Reported measurements

| formula | volume of the unit cell [Å³], experimental |
|---|---|
| NaI (Fm-3m, 8 atoms per cell, 298 K) | 270.8 |
| W2CCl8 (Pbca, Z = 8, diffraction) | 2302 |
| CaCuSi4O10 (P4/ncc, Z = 4, diffraction) | 806.7 |
| Bi2WO6 (Pca21, 36 atoms per cell, diffraction) | 487.6 |
| KH2AsO4 (tetragonal, I-42d, 32 atoms per cell, 420 K) | 421.9 |
| LuGa3 (cubic AuCu3-type, Pm-3m, 4 atoms per cell, powder X-ray diffraction) | 73.56 |
| LaRh6Ge4 (P-6m2, 11 atoms per cell, X-ray diffraction) | 171.9 |
| KNbO3 (cubic, Pm-3m, Z = 1, 910 K) | 65.28 |
| C4H3N (P-1, 48 atoms per cell, 298 K, diffraction) | 489.6 |
| Cr (body-centered cubic, paramagnetic, Im-3m, 2 atoms per cell, 333 K, quoted from literature) | 24.03 |
| BaCu2As2 (I4/mmm, 10 atoms per cell) | 199.1 |
| Gd4GeI6 (C2/c, Z = 8, 293 K, diffraction) | 3135 |